crystal & symmetry & system & theory & remark & result & experiment \\
\hline
hexagonal Ni1 Sn1 & P6/mmm & - & HSE06 & - & mean atomic volume 16.9 A^3/atom & Ni1 Sn1 (P63/mmc): volume 18.18 Å³/atom (diffraction) \\
LaCuSi & P63/mmc & holes & HSE06 + spin-orbit coupling & - & Seebeck coefficient at 600 K and a carrier concentration of 1e+18 cm⁻³ -25 μV/K; Seebeck coefficient at 600 K and a carrier concentration of 1e+19 cm⁻³ -25 μV/K; Seebeck coefficient at 600 K and a carrier concentration of 1e+20 cm⁻³ -24 μV/K & - \\
InB4N3P2 & Imm2 & - & PBEsol & - & ΔE$_{f}$ 0.00 eV atom⁻¹ & - \\
rhombohedral Ag1 Bi1 O6 Sr3 & R$\bar{3}$c & - & r2SCAN & - & vibrational Helmholtz energy A$_{vib}$ at 50 K 45 meV atom⁻¹; vibrational Helmholtz energy A$_{vib}$ at 100 K 42 meV atom⁻¹; vibrational Helmholtz energy A$_{vib}$ at 200 K 26 meV atom⁻¹; vibrational Helmholtz energy A$_{vib}$ at 298 K 1 meV atom⁻¹; vibrational Helmholtz energy A$_{vib}$ at 600 K -116 meV atom⁻¹; vibrational Helmholtz energy A$_{vib}$ at 1000 K -328 meV atom⁻¹ & - \\
Ba2TiS4 & Pnma & F on S's site, site 4c at 0.19 0.25 0.4, in the growth that favours it most & r2SCAN+rVV10 with HSE06 band edges & further charges may be stable & formation energy ΔE$_{f}$ with the Fermi level at the center of the bandgap 0.50 eV & - \\
SiC2N4 & Pn-3m & - & MS0 & - & computed bandgap energy 4.74 eV & - \\
film of zinc metatitanate (0001) [R$\bar{3}$] on boron nitride (0001) [P6$_{3}$/mmc] & - & - & r2SCAN+rVV10 & - & work of separation W$_{sep}$ 0.560 J/m²; shortest distance across the interface 2.45 angstrom; interfacial dipole 1.21 eV & - \\
tetragonal Mo2 Ni1 Rh1 & P4/mmm & - & LDA & - & density of states within about 0.2 eV of the Fermi energy 0.877 states/eV per atom; average electron speed at the Fermi level 4.024 10⁵ m/s & - \\
monoclinic Al9 Fe3 Y1 & C2/m & - & r2SCAN+DMFT at 600 K with a fixed double counting & - & minimum of the magnetic-ion character at the VBM and at the CBM (DMFT, 0 if gapless or if the gap is set by a wide band) 0.00 % & - \\
monoclinic Ba2 Pt6 Sn1 Zn1 & C2/m & - & r2SCAN & - & free-carrier plasma frequency 2.63 eV; rms band velocity at the Fermi level 4.63 ×10⁵ m/s; electrical resistivity times electron MFP 35.8 ×10⁻¹⁶ Ω m²; minimum unscreened plasma frequency 1.91 eV; maximum Drude plasma frequency 3.27 eV; ρλ along the most favorable axis 25.3 ×10⁻¹⁶ Ω m² & - \\
rutile-type iridium(IV) oxide & - & Re on the Ir site ($\mathrm{Re_{Ir}}$), 1 out of 8 & WC & doubtful & net magnetic moment of the simulation cell (spin only) 0.253 μ_B & - \\
tetragonal Ga1 Zn1 Zr2 & P4/mmm & - & r2SCAN & - & Re ε$_{r}$ at 633 nm wavelength 0.97; imaginary relative permittivity (2nk) at 633 nm 18 & - \\
rhombohedral Al1 In3 O6 & R$\bar{3}$ & Co on the In site ($\mathrm{Co_{In}}$) & r2SCAN with HSE06 band edges & further charges may be stable & no. of unpaired e⁻ (charge +2) 2; no. of unpaired e⁻ (charge 0) 4; no. of unpaired e⁻ (charge -1) 3 & - \\
trigonal Al2 Ga4 O9 & P$\bar{3}$c1 & - & HSE06 & - & computed bandgap energy 5.59 eV & - \\
orthorhombic Cr3 Ni1 V4 & Pmmm & - & r2SCAN & - & average Bader volume per V atom 11.2 Å3; average Bader volume per Cr atom 13.7 Å3; average Bader volume per Ni atom 15.0 Å3 & - \\
cubic Ba1 F6 W1 & Fm$\bar{3}$m & uniaxial strain ε = -2% along [001] & PBEsol & - & min. optical phonon freq. at Γ (imag. as negative) -33.55 cm-1 & - \\
orthorhombic Ca4 In1 N2 Sn1 & Amm2 & - & r2SCAN & - & CIELAB lightness 74; a* value 1; CIELAB b* 8; C* value in CIELAB color space 9 & - \\
monoclinic As3 Hf3 N2 P1 Zr3 & Cm & - & PET-OMAD-S (machine-learned potential) & - & polycrystalline shear wave velocity 3.219 km s⁻¹; Debye temperature from elastic constants 418.2 K & - \\
tetragonal Ga2 Mg1 Pd5 & I4/mmm & - & r2SCAN & - & product of resistivity and electron mean free path along the least favourable axis 36.9 ×10⁻¹⁶ Ω m² & - \\
Li7Cu5Mn12O32 & P1 & - & r2SCAN+U & - & mean atomic volume 9.9 A^3/atom & - \\
monoclinic Se5 Te1 & C2 & holes & HSE06 + spin-orbit coupling & - & maximum PF/τ at 300 K 37 ×10¹⁰ W/(m K² s); maximum PF/τ at 600 K 74 ×10¹⁰ W/(m K² s); maximum PF/τ at 900 K 100 ×10¹⁰ W/(m K² s) & - \\
tetragonal Ca1 Cu2 Ge1 Te4 & I$\bar{4}$2m & -0.8% (100) biaxial strain & r2SCAN & - & strain energy 0.434 meV atom⁻¹; mean in-plane stress (negative in compression) -0.284 GPa & - \\
PrPt3B & P4mm & - & r2SCAN & - & maximum phonon frequency 582 cm-1; average phonon wavenumber 179 cm-1; Debye temperature θ$_{D}$ from the average phonon frequency 344 K; maximum phonon gap 188 cm-1; ZPE 33.4 meV atom⁻¹; specific heat at constant volume at 298 K 0.155 J g⁻¹ K⁻¹ & - \\
monoclinic Co1 F4 Li1 & P2$_{1}$/c & (11$\bar{1}$) slab, top layer F, then LiCoF$_{2}$ & r2SCAN+U & - & occupied surface-state level above the bulk VBM 0.86 eV; unoccupied surface-state depth (E$_{c}$ − E$_{ss}$) 0.32 eV; direction-averaged surface stress (tensile positive) 0.1 N/m & - \\